Calculated properties

r2SCAN+rVV10 gives Pr2(C2O4)3·6H2O in #2 a formation energy from the elements of -1.5 eV per atom.

DFT-r2SCAN predicts that the strontium copper selenide SrCu2Se2 in #164 has a formation energy from the elements of -1.0 eV per atom.

r2SCAN+D3 gives delta-TaN a formation energy from the elements of -1.0 eV per atom. In experiments on TaN (phase not stated), the formation enthalpy is -58.2 kcal/mol, or -1.26 eV/atom (298 K).

DFT-r2SCAN predicts that CrMoRu intermetallic in #74 has a formation energy from the elements of 0.3 eV per atom.

DFT-r2SCAN predicts that Zn4Si2O7(OH)2·H2O in Imm2 has a formation energy from the elements of -1.9 eV per atom. In experiments on it, the formation enthalpy is -3865 kJ/mol for Zn4Si2H4O10 (298.15 K, melt solution calorimetry).

DFT (LDA) gives C7H6N2O8 in #5 (remark: doubtful: it includes the strain energy of another functional's geometry) a formation energy from the elements of -0.7 eV per atom.

r2SCAN+rVV10 gives Ag2Sb3Te3Se2 in I4/mmm a formation energy from the elements of -0.1 eV per atom.

DFT-r2SCAN predicts that the yttrium platinum gallium germanide Y3PtGa3Ge2 in #189 has a formation energy from the elements of -0.9 eV per atom.

SevenNet-0 (machine-learned potential) predicts that the cadmium titanium oxide Cd6TiO8 in #225 has a formation energy from the elements of -1.4 eV per atom.

DFT-PBEsol predicts that Ag2BiSbSe4 in #67 has a formation energy from the elements of -0.2 eV per atom.

r2SCAN+U+rVV10 predicts that the aluminum titanium chloride Al2TiCl8 in #14 has a formation energy from the elements of -1.8 eV per atom.

r2SCAN, corrected for spin-orbit coupling gives NdTe2 in P4/nmm a formation energy from the elements of -1.5 eV per atom.

r2SCAN+D3(BJ) predicts that C44H34N2S6 in #2 (remark: doubtful: it includes the strain energy of another functional's geometry) has a formation energy from the elements of 0.0 eV per atom.

DFT-r2SCAN predicts that Cu2Ag5 intermetallic in #139 has a formation energy from the elements of 0.0 eV per atom.

DFT-r2SCAN gives the barium tin germanide BaSnGe in #156 a formation energy from the elements of -0.7 eV per atom.

DFT-r2SCAN predicts that the lanthanum zinc aluminum silicide La2Zn4Al3Si in #115 has a formation energy from the elements of -0.4 eV per atom.

DFT-r2SCAN gives the lead zirconium titanium oxide Pb5Zr3Ti2O15 in #8 a formation energy from the elements of -2.6 eV per atom.

DFT-r2SCAN predicts that GaSbSSe3 in #1 has a formation energy from the elements of -0.3 eV per atom.

PET-OMAD-S (machine-learned potential) gives GaAl2BAs4 in #6 a formation energy from the elements of -0.2 eV per atom.

DFT-r2SCAN gives CrFe5 intermetallic in #12 a formation energy from the elements of 0.1 eV per atom.

DFT-r2SCAN gives Sr2AlGeP in #11 a formation energy from the elements of -0.9 eV per atom.

DFT-r2SCAN predicts that the rubidium gallium iodide Rb4GaI5 in #79 has a formation energy from the elements of -1.6 eV per atom.

DFT-PBEsol predicts that Cu3PS4 in P-43m has a formation energy from the elements of -0.3 eV per atom.

DFT-r2SCAN predicts that the bismuth tin oxide Bi2Sn2O7 in #12 has a formation energy from the elements of -1.4 eV per atom.